Ga5Lu3O12 garnet / r²SCAN / density of states effective mass for electrons 0.32 m0 / N_c at 300 K 4.6e+18 cm⁻³ / E_CB2 − E_CB1 1.52 eV / hole mass 5.3 m0 / effective hole mass for density of states calculations 9.6 m0 / VB effective density of states at 300 K 7.5e+20 cm⁻³
AlCuSrSe3 [P21/m, monoclinic] / r²SCAN / electric field gradient (EFG) V_zz at strontium nuclei -2.29 ×10²¹ V/m² / EFG asymmetry parameter η at the Sr site 0.90 / magnitude of the Sr quadrupole coupling constant 16.9 MHz / highest nuclear quadrupole resonance frequency of strontium 2.62 MHz / electric field gradient (EFG) V_zz at copper nuclei -1.32 ×10²¹ V/m² / EFG asymmetry parameter η at the Cu site 0.44
(001)-oriented IrSmSb surface [Pnma, orthorhombic], IrSb termination above Sm / r²SCAN / outward displacement of the outermost Ir atoms relative to the slab centre -0.40 Å / outward displacement of the outermost Sb atoms relative to the slab centre 0.09 Å
Ba2ScIrO6 [Fm-3m] / r²SCAN / net magnetization 0.2 μB/atom
MnP-type WP [Pnma, orthorhombic] / SCAN / DOS within ~0.2 eV of E_F 0.354 states/eV per atom
HfPu3Rb4Se8 [R-3m, rhombohedral] / r2SCAN+rVV10 / mean atomic volume 31 Å^3/atom
InBaO3 [Pm-3m, cubic] / r²SCAN / wavenumber shift per unit pressure of the highest-lying mode 10.3 cm-1/GPa / Gruneisen parameter of the highest phonon mode 2.02 / smallest Gruneisen parameter of phonon modes at 50 cm-1 and above 0.23 / B_0 117 GPa
Cd3Se2Te [Cc], (010) surface, 3.8 Å film / HISS / surface ionization potential 6.3 eV
SnPtZr [P63mc, hexagonal] / r²SCAN / interband ε_2 at 3 eV 19 / interband ε_2 at 5 eV 14
2H-WSe2 [P63/mmc, hexagonal], -2% strain applied along the [0001] axis / GFN1-xTB (tight binding) / calculated minimum vertical band gap 1.918 eV; vs lab value: WSe2 (P63/mmc): smallest direct gap 1.69 eV (as the energy of the A exciton, extrapolated to 0 K, by reflectance contrast spectroscopy, on a flake 20 nm thick)
MgMnCr4Se8 [F-43m] / r²SCAN (remark: without LO-TO splitting) / maximum zone-center phonon frequency (no LO-TO splitting) 295 cm-1
Pb2CSn [Ama2, orthorhombic], biaxial ε_∥ = +1.5%, (001) plane / MS2 / DOS within ~0.2 eV of E_F 0.326 states/eV per atom
Cu4IrZr5 [P4/mmm, tetragonal] / r²SCAN / incompressibility 137 GPa
PbNaCsF6 [P312, trigonal] / r²SCAN / energy separation between the two highest valence bands 0.00 eV
ZnBa2Si2O7 [C2/c, monoclinic], evaluated at temperature T = 600 K / r²SCAN / lattice thermal conductivity along the a axis within a single 100 nm grain 1.8 W/(m·K) / intragranular κ_lat along the b axis (grain size 100 nm) 1.2 W/(m·K) / lattice thermal conductivity κ_L of an individual 100 nm crystallite along the c axis 1.8 W/(m·K)
Zr3Ba8Sb4O24 [I4/mmm, tetragonal] / r²SCAN / density of states effective mass for electrons 0.64 m0 / N_c at 300 K 1.3e+19 cm⁻³ / E_CB2 − E_CB1 0.54 eV / hole mass 3.0 m0 / effective hole mass for density of states calculations 4.4 m0 / VB effective density of states at 300 K 2.3e+20 cm⁻³
TlIn5S6 [P21/m] / Boltzmann equation in r2SCAN+rVV10 / off-diagonal share of the lattice thermal conductivity at 300 K from r2SCAN Boltzmann transport 33.06 % / ratio of largest to smallest principal lattice thermal conductivity at 300 K from the phonon Boltzmann equation at the r²SCAN level 2.51 / minimum principal component of κ_ph(300 K) from the BTE at the r²SCAN level 0.38 W/(m·K) / mean relative phonon linewidth at 300 K (BTE, r2SCAN) 7.77 % / mean κ_lat at T = 300 K obtained by solving the phonon Boltzmann equation with r2SCAN force constants 0.62 W/(m·K)
MgV2Cl6 [C2/m], sheet, 1 layer / LDA (remark: not the ground state) / largest local magnetic moment (spin contribution) 2.823 μ_B
Ag2PuCl6 [P42/mnm] / r2SCAN+U / enthalpy of formation -1.4 eV per atom
K3AlP2O8 [C2/m, monoclinic] / r²SCAN / CBM effective mass 0.51 m0
IrRhSc4 [C2/c, monoclinic] / r²SCAN / ρλ figure of merit along the worst transport axis 32.5 ×10⁻¹⁶ Ω m² / transport spin polarisation 6 %
Sc2Ag3Sb3 [R3c] / r2SCAN+rVV10 / enthalpy of formation -0.5 eV per atom
Bi2PtBa [Cmcm, orthorhombic] / r2SCAN+rVV10 / enthalpy of formation -0.8 eV per atom
VZr6Te2 [P-62m, hexagonal] / r²SCAN / mean atomic volume 22 Å^3/atom